We ran DFT (r2SCAN) on tetragonal intermetallic WRuCuAl$_5$ (P4/mmm) and found that its bulk modulus is 167 GPa.

When hexagonal lead niobium selenide (PbNbSe$_2$) (P6$_3$/mmc) is calculated with DFT-PBEsol, the phonon-limited resistivity at 300 K along the best direction is 28.54 μΩ cm, the ratio of the highest to the lowest resistivity by direction is 3.22, the phonon-limited resistivity at 77 K by Ziman's formula is 7.29 μΩ cm, the rise of the phonon-limited resistivity with temperature at 300 K is 0.35 % per K, the Drude lifetime of the electrons at 300 K is 7.7 fs and the plasma energy in PBEsol is 4.15 eV.

When Ta3WC2 (P3m1) is calculated with PET-MAD-S 1.6 (machine-learned potential), the elastic constant C44 is 105.9 GPa, the Poisson's ratio (Hill average) is 0.295, the longitudinal speed of sound in a polycrystal is 5.301 km/s, the transverse speed of sound in a polycrystal is 2.858 km/s and the elastic Debye temperature is 399.6 K.

When tetragonal cesium scandium telluride (CsScTe$_2$) (I$\bar{4}$2d) is calculated with HSEsol, the theoretical band gap is 2.9 eV.

We ran DFT (LDA) on monoclinic Ge$_4$OS$_3$ (Pm) (-0.8% uniaxial strain along [010]) and found that its volume is 18 Å³ per atom.

We ran r²SCAN+rVV10 with independent particles and HSE06's gap on InSnCl3 (Cmc21) and found that its electronic permittivity by independent particles is 5.04, its spread of the onset of absorption between polarisations is 0.88 eV, its limiting solar efficiency of a film 500 nm thick is 10.0 % and its absorption coefficient at 589 nm is 0.00 per μm.

We ran DFT (r2SCAN) on hcp zinc metal (P6$_3$/mmc) and found that its volume is 14 Å³ per atom. Experimentally, Zn (P63/mmc) has a volume of 15.21 Å³/atom (diffraction).

We ran PET-OMat-S+D3(BJ) (machine-learned potential) on a 2D form of hexagonal Hg$_3$AsSe$_3$SI (P6$_3$mc) (2 layers) and found that its cleavage energy is 0.4 J/m².

We ran DFT-PBEsol on a neutral As vacancy (next to 4 Ga) in rhombohedral In$_2$Ga$_2$PAs$_3$ (R3m) (32-atom cell) and found that its theoretical gap between filled and empty levels is 0.000 eV.

We ran r²SCAN+rVV10 with independent particles and HSE06's gap on monoclinic sodium calcium bismuth selenide (NaCaBiSe$_3$) (Cm) (gap: HSE06, wavelength: 1550, thickness: 500) and found that its electronic permittivity by independent particles is 8.87.

We ran PW91 on ZrCl2 (Fm-3m) and found that its density of states within about 0.2 eV of the Fermi level is 1.865 states/eV per atom and its mean Fermi velocity is 1.428 10⁵ m/s.

When orthorhombic sodium copper gold antimonide (Na$_4$CuAuSb$_2$) (Pnnm) is calculated with r²SCAN+rVV10, averaged at 300 K, the mean hole mass is 0.49 mₑ.

We ran DFT-PBEsol on tetragonal intermetallic WMoCuAl$_5$ (P4/mmm) (remark: without LO-TO splitting) and found that its top optical phonon is 393 cm⁻¹.

We ran r²SCAN+rVV10 on orthorhombic potassium platinum arsenide (K$_2$PtAs$_2$) (Cmcm) and found that its volume is 27 Å³ per atom.

We ran DFT (LDA) on rock-salt hafnium(III) nitride and found that its volume is 11 Å³ per atom. In the lab, it shows a volume of 11.53 Å³/atom (diffraction).

We ran DFT (r2SCAN) on tetragonal hafnium niobium titanium nitride (HfNbTiN$_3$) (I4mm) and found that its energy of formation is -1.7 eV per atom.

When B1 scandium monoarsenide is calculated with DFT-PBEsol, the bulk modulus is 93 GPa.

When hexagonal rhenium technetium boride (ReTcB$_4$) (P$\bar{6}$m2) is calculated with DFT (LDA), the depth of absorption at 30.4 nm by TDDFT is 29.9 nm, the depth of absorption at 58.4 nm by TDDFT is 5.7 nm, the reflectance at 30.4 nm by TDDFT is 0.63 % and the reflectance at 58.4 nm by TDDFT is 41.9 %.

When bcc elemental tantalum (-1.5% biaxial strain in the (001) plane) is calculated with DFT-PBE, the density of states within about 0.2 eV of the Fermi level is 1.341 states/eV per atom, the mean Fermi velocity is 5.900 10⁵ m/s, the Drude plasma energy (mean over directions) is 8.806 eV, the Drude plasma energy (in the basal plane) is 8.913 eV, the Drude plasma energy (along c) is 8.588 eV and the resistivity times mean free path, ρλ (mean over directions) is 4.257 10⁻¹⁶ Ω m². In experiments on unstrained Ta (Im-3m), the plasma energy is 7.2 eV (295 K, Drude fit) and the plasma energy is 6.2 eV.

When hexagonal zirconium niobium nitride (ZrNbN$_2$) (P$\bar{6}$m2) is calculated with DFT (LDA), the volume is 11 Å³ per atom.

We ran DFT (r2SCAN) on orthorhombic iron hafnium oxide (FeHfO$_3$) (Cmcm) and found that its net moment is 0.0 μB per atom.

We ran hybrid DFT (HSE06) on Fe3O3(BO3) (P63/m) and found that its theoretical band gap is 3.8 eV.

We ran HSEsol on monoclinic potassium antimonide (KSb$_2$) (C2/m) and found that its theoretical band gap is 0.7 eV.

We ran DFT (r2SCAN) on NbNi4Ga3 (Im-3m) and found that its shear modulus is 52 GPa and its Young's modulus is 143 GPa.